| Crystal | Symmetry | System | Method | Cell volume per atom [Å3/atom] | experiment |
|---|---|---|---|---|---|
| HfPdCu4 | F-43m | - | PET-OMat-S (machine-learned potential) | 13.6 | - |
| PtNiAl2 | Pm-3m | - | EAM (force field) | 13.9 | - |
| BaPd2Al5 | Immm | - | r2SCAN meta-GGA | 19.8 | - |
| ZnSeF6 | P-31c | - | r2SCAN+rVV10 | 13.8 | - |
| Y2O | P-3m1 | - | SCAN+rVV10 | 20.4 | - |
| CuAu8Zn2 | C2/m | - | r2SCAN meta-GGA | 16.4 | - |
| Pb5HgS6 | C2/m | - | PET-MAD-S 1.6 (machine-learned potential) | 25.9 | - |
| B2 TiCo | - | - | r2SCAN+D4 | 13.2 | - |
| CaYPd4Mg2 | P-6m2 | - | r2SCAN meta-GGA | 19.8 | - |
| Cs2RuCl2F4 | Fmmm | - | r2SCAN meta-GGA | 23.3 | - |
| orthorhombic YF3 | Pnma | - | HSE06+D3 | 11.8 | volume = 11.95 Å³/atom (diffraction) |
| Zr3NiSi3 | C2/m | - | r2SCAN meta-GGA | 16.5 | - |
| RbKPdSe2 | Imm2 | - | r2SCAN+rVV10 | 27.7 | - |
| La2PdSn | P4/mmm | - | GAM | 28.2 | - |
| Ba2BiInO6 | Fm-3m | - | r2SCAN meta-GGA | 15.2 | - |
| Sr2MgAg2 | C2/c | - | r2SCAN meta-GGA | 29.4 | - |
| RbTl3Ca8CoTa9NbSbO39 | P1 | - | r2SCAN meta-GGA | 14.2 | - |
| WMoSe2S2 | P-3m1 | - | r2SCAN+rVV10 | 19.3 | - |
| La3SbN | Cmmm | - | r2SCAN+rVV10 | 26.1 | - |
| Zr4Ni3As8 | P-4m2 | - | r2SCAN meta-GGA | 17.1 | - |
| TiMoB2 | Amm2 | - | r2SCAN meta-GGA | 10.2 | - |
| HfCdZn4 | P4/mmm | - | PET-MAD-S 1.6 (machine-learned potential) | 16.4 | - |
| BaSrSeTe | R3m | - | HSE06 hybrid DFT | 36.9 | - |
| TlAl3P4 | P3m1 | - | SG4 | 21.7 | - |
| Ca10Al3Ti4Ta3Si10O50 | P-1 | - | r2SCAN meta-GGA | 11.5 | - |
| K3NS2O6·H2O | P-1 | - | r2SCAN meta-GGA | 13.9 | volume = 14.07 Å³/atom (diffraction) |
| AgGaSnSe4 | I-4 | - | r2SCAN meta-GGA | 27.5 | - |
| Bi2CuTaO6 | P21/c | - | r2SCAN meta-GGA | 14.0 | - |
| InTaO4 | C2/m | +0.75% uniaxial strain along [010] | r2SCAN meta-GGA | 14.3 | unstrained InTaO4 (P2/c): volume = 11.98 Å³/atom (diffraction) |
| Au2Ni2SnSb | I4mm | - | SevenNet-l3i5 (machine-learned potential) | 17.9 | - |
| ordered Ge0.5Si0.5C | P-6m2 | - | rev-vdW-DF2 | 15.1 | - |
| BaMg6In2 | P4/mmm | - | PBEsol+U | 26.2 | - |